DFT results

LuCu2Si2 [No. 139], lattice fixed to that of CaCu2Si2; PBE+SOC; calculated Eg 0.00 eV [lab value: unstrained LuCu2Si2 (I4/mmm): band gap 0 eV (a metal, no gap)]
NaTiOF3 [No. 9]; r2SCAN; net spin moment 0.00 Bohr magnetons per atom
BaCu2SiP3 [No. 40]; r2SCAN; mass density 4.70 g/cm^3; cohesive energy per atom 4.08 eV per atom; density of states at the Fermi level 0.25 per eV per atom
Ta2NbCN2 [No. 38]; r2SCAN; bulk modulus B0 306 GPa
LiBO2 [P21/c]; r²SCAN+rVV10; mass density 2.31 g/cm^3; cohesive energy per atom 5.98 eV per atom [lab value: density 2.18 g/cm³]
KB2PH8 [No. 44]; PBE; volume per atom 12.6 Å³/atom
CsK3O(NO2)2 [No. 71]; r2SCAN (remark: the magnetic order is undecided); net spin moment 0.01 Bohr magnetons per atom
ZrSi5C3Ge3 [No. 156]; revTPSS; electronic DOS in a window of about ±0.4 eV centered on the Fermi energy 0.252 states/eV per atom
ScCuZnAl [No. 216]; phonons alone in PBEsol, at 300 K; 300 K mean free path of conduction electrons 11.8 nm
SrNdBi6 [No. 225]; PBEsol, Reuss's bound at 300 K; Reuss-averaged bulk modulus at 300 K (PBEsol) 50 GPa
Th3Si4 [No. 71]; r2SCAN; net spin moment 0.00 Bohr magnetons per atom
wurtzite boron phosphide [No. 186]; HSE06@PBE; calculated Eg 1.71 eV [lab value: BP (F-43m): band gap 2.2 eV (powder, optical spectroscopy)]
AlSi31 [No. 217]; r2SCAN; mass density 2.29 g/cm^3; energy relative to the most stable decomposition products 32 meV/atom; cohesive energy per atom 4.60 eV per atom; density of states at the Fermi level 0.13 per eV per atom
InGaS2 [No. 160], 2D slab, N = 2 layers; vdW-DF; calculated Eg 1.15 eV
MnNi3Sb2 [No. 166]; r²SCAN+rVV10; calculated Eg 0.00 eV
CdI2-type platinum diselenide, 2D slab, N = 3 layers; PBE+D3(BJ); cleavage energy Ecl 0.74 J/m^2
K2TeSe3 [No. 62]; r²SCAN+rVV10; net spin moment 0.00 Bohr magnetons per atom
TaWN [No. 156], lattice fixed to that of TaWC; PBEsol (remark: doubtful); electrical resistivity at 300 K 43.4 μΩ·cm
LuRh2 Laves phase; PET-OMAD-S (machine-learned potential); lowest q = 0 optical phonon frequency ν_opt (minus sign if imaginary) -33.49 cm⁻¹
Be4CrO5 [No. 131]; r²SCAN+U; mass density 3.63 g/cm^3; energy relative to the most stable decomposition products 50 meV/atom
ScGaN2 [R-3m], +1% biaxial strain in the (0001) plane; PBEsol on HSE06 bands + spin-orbit coupling; one-third of the trace of the electron mobility tensor at 300 K 255.8 cm² V⁻¹ s⁻¹; 300 K electron mobility averaged within the strain plane 248.8 cm² V⁻¹ s⁻¹; out-of-plane electron mobility at 300 K under in-plane strain 269.8 cm² V⁻¹ s⁻¹; direction-averaged hole drift mobility at 300 K 108.7 cm² V⁻¹ s⁻¹; mean in-plane hole mobility at 300 K (plane of strain) 45.09 cm² V⁻¹ s⁻¹; hole mobility perpendicular to the strained plane at 300 K 236.0 cm² V⁻¹ s⁻¹
Gd2Ge2WSiO12 [No. 5]; PBE+U; volume per atom 12.0 Å³/atom
Cr2OCl2 [C2/c]; r²SCAN+U; volume per atom 19.1 Å³/atom
ZrNiGe [P63mc]; r2SCAN; mass density 7.76 g/cm^3; energy relative to the most stable decomposition products 31 meV/atom; cohesive energy per atom 5.57 eV per atom; density of states at the Fermi level 0.20 per eV per atom